First-principles data

Formula; Space group; System; Theory; Remark; Result; measured
cubic Mg₃HgS₄; P4̄3m; lithium-for-magnesium substitution, at the allowed chemical potentials that minimize its formation energy; r²SCAN with HSE06 band edges; further charges may be stable; E_form (EF at midgap) 0.49 eV; -
orthorhombic AcSnH; Cmcm; -; r2SCAN; -; bulk resistivity times mean free path along the axis where the product is largest 80.9 ×10⁻¹⁶ Ω m²; -
matlockite-type barium fluoride bromide; -; -; r²SCAN+rVV10; -; "barium 5p occupation number per atom 6.0; DOS-weighted average of E − E_VBM over occupied Ba 5p states -10.29 eV; bromine 4p occupation number per atom 5.8; DOS-weighted average of E − E_VBM over occupied Br 4p states -0.73 eV; fluorine 2p occupation number per atom 5.8; DOS-weighted average of E − E_VBM over occupied F 2p states -2.74 eV"; -
orthorhombic VMnIr₂; Pmm2; -; r2SCAN; -; "mean Bader effective charge QB of V 1.23 e; mean Bader effective charge QB of Mn 0.81 e; mean Bader effective charge QB of Ir -1.02 e"; -
rhombohedral Ca₆Tc₂N₆H; R3̄; -; r2SCAN; -; "mean Bader atomic volume of calcium 12.7 Å³; mean Bader atomic volume of technetium 14.9 Å³; mean Bader atomic volume of nitrogen 16.8 Å³; mean Bader atomic volume of hydrogen 14.6 Å³"; -
orthorhombic MgNi₁₄Ir; Amm2; -; r2SCAN; -; "magnesium electric field gradient (Vzz) -1.29 ×10²¹ V/m²; abs(CQ) for Mg 6.19 MHz; highest-frequency Mg NQR line 1.86 MHz"; -
rhombohedral Ba₂CoB₆O₁₂; R3̄; -; r²SCAN+U shifted to the HSE06 gap; -; "long-wavelength refractive index 1.70; ion-clamped dielectric constant 2.89; 589 nm refractive index 1.72; long-wavelength Δn 0.085; birefringence at a wavelength of 589 nm 0.089; Abbe number Vd 65"; -
cubic CrMnRuSi; F4̄3m; -; r2SCAN; -; "net magnetization 0.23 T; Fermi-level spin polarization 95 %"; -
monoclinic AgGa₅Al₆; C2/m; -; r2SCAN; -; "imaginary part of the interband dielectric function at 0.5 eV 247; imaginary part of the interband dielectric function at 0.75 eV 133; imaginary part of the interband dielectric function at 1 eV 86; imaginary part of the interband dielectric function at 1.25 eV 61; imaginary part of the interband dielectric function at 1.5 eV 44; imaginary part of the interband dielectric function at 2 eV 22"; -
tetragonal bismuth chloride oxide; P4/nmm; tin-for-bismuth substitution; HSE06; -; "ε(+/-) − Ev 2.08 eV; Ec − ε(+/-) 1.50 eV"; -
trigonal GeSiTe₃; P3̄1m; neutral missing tellurium atom, Te-rich growth conditions; r²SCAN+rVV10; -; defect formation energy (no ionic relaxation) 1.68 eV; -
orthorhombic chromium orthovanadate; Pmn2₁; -; r²SCAN+U; -; "maximum local magnetic moment 2.35 μ_B; net magnetization 0.59 T"; CrVO4 (CrVO4 type, Cmcm): ordered moment 2.1 μB (for Cr, neutron diffraction)
Na3Sr2UTe6; C2/m; -; HSE06; -; computed direct band gap 1.44 eV; -
monoclinic Sr₂CaH₆; P2₁/c; -; r2SCAN; -; average volume per atom 13.8 Å^3/atom; -
Rh2InGe; Pmmn; -; r2SCAN; -; "shear modulus G 51.0 GPa; elastic modulus (E) 137 GPa; Poisson's ratio 0.35; mass density 9.51 g/cm³; B 148 GPa; Ranganathan–Ostoja-Starzewski anisotropy index 1.4"; -
PtB; I4/mmm; (101) surface, ending in Pt over B; r2SCAN; -; work function Φ 4.86 eV; -
β-lithium orthotantalate; -; -; HSE06; -; computed direct band gap 6.227 eV; smallest direct gap 4.85 eV (diffuse reflectance)
Ga2SeSTe; Cc; -; r2SCAN; -; "ω_max(Γ) of the simulation cell 354.4 cm-1; mixing energy relative to Ga₂Se₂Te and Ga₂S₂Te in the I41md structure 0.596 meV/atom"; -
trigonal Sr₃P₆O₆N₈; P3̄; fluorine-for-oxygen substitution; r²SCAN with HSE06 band edges; further charges may be stable; "no-phonon line energy for electron trapping by the defect in charge state 0 3.34 eV; Franck–Condon shift for electron capture at charge 0 1.77 eV; mean phonon energy Eph for capture of an electron by the 0 charge state 72 meV; S (Huang–Rhys, lower bound) for e⁻ capture at q = 0 24.5; classical barrier for nonradiative electron capture in the 0 charge state 0.35 eV; vertical emission energy for radiative electron capture by the 0 state 1.58 eV"; -
hexagonal In₂TeSe; P6̄m2; -; HSE06 + SOC; -; "undoped conductivity σ divided by scattering time τ at 300 K 1e-05 ×10¹⁸ per Ω m s; undoped conductivity σ divided by scattering time τ at 600 K 0.0081 ×10¹⁸ per Ω m s; undoped conductivity σ divided by scattering time τ at 900 K 0.094 ×10¹⁸ per Ω m s"; -
monoclinic Ba₃In₂P₄; C2/c; -; r²SCAN+rVV10; -; "barium 5p occupation number per atom 6.0; DOS-weighted average of E − E_VBM over occupied Ba 5p states -13.16 eV; indium 5s occupation number per atom 1.0; DOS-weighted average of E − E_VBM over occupied In 5s states -6.11 eV; indium 5p occupation number per atom 1.9; phosphorus 3p occupation number per atom 4.4"; -
orthorhombic Al₂BiSbO₈; Immm; -; r²SCAN+D4; doubtful: it includes the strain energy of another functional's geometry; ΔHf -2.18 eV/atom; -
Ga3N2P; P31m; -; vdW-DF-cx; doubtful: it includes the strain energy of another functional's geometry; ΔHf -0.42 eV/atom; -
V5Pd; Cmmm; at 4.5 GPa; HSE06; -; density of electronic states g(E) within roughly 0.2 eV on either side of the Fermi level 0.585 states/eV per atom; -
ZnY2Pd3; P4/mmm; -1% biaxial strain in the (001) plane; WC; doubtful: the k-mesh, or the interpolation on it, may be too coarse; density of electronic states g(E) within roughly 0.2 eV on either side of the Fermi level 0.506 states/eV per atom; -
hexagonal MgIrGe; P6̄2m; -; r2SCAN; -; "absorption cross section per unit volume of a small sphere in water from 400 to 700 nm 16 μm²/μm³; absorption cross section per unit volume of a small sphere in water from 700 to 1350 nm 5.7 μm²/μm³"; -
layered perovskite strontium orthotitanate; -; -; r2SCAN; -; bulk elastic modulus 139 GPa; -
ZnNiF5; C2/c; -; r²SCAN+U; -; "ΔE_hull 31 meV/atom; mass density 4.47 g/cm³"; -
orthorhombic CuPtAsS₂; Cmc2₁; -; r2SCAN; -; "copper 3d occupation number per atom 9.7; centre of gravity of the occupied Cu 3d states with respect to the Fermi energy -2.48 eV; platinum 5d occupation number per atom 8.5; centre of gravity of the occupied Pt 5d states with respect to the Fermi energy -4.84 eV; arsenic 4s occupation number per atom 1.7; centre of gravity of the occupied As 4s states with respect to the Fermi energy -12.22 eV"; -
Fm-3m Cu(100) on Fm-3m KF(100); -; -; r²SCAN+rVV10; -; "shortest nearest-neighbour distance across the interface 2.70 angstrom; interfacial dipole 1.52 eV"; -
H as an interstitial at the interface of Ti5Si3(0001) on Si0.5Ge0.5(111); -; 0.63×10¹⁴ per cm²; r2SCAN; "an idealized interface; this method failed its lab check"; electron Schottky barrier height shift, doped minus undoped 0.00 eV; -
trigonal Rh₂Ir₂Pt; P3̄m1; -; r2SCAN; -; average volume per atom 14.2 Å^3/atom; -